DFT-r2SCAN gives olivine-type Cd₂GeO₄ [Pnma] a cell volume per atom of 13.8 Å³/atom. In the lab, Cd2GeO4 (Pnma) shows a volume of 13.54 Å³/atom (diffraction).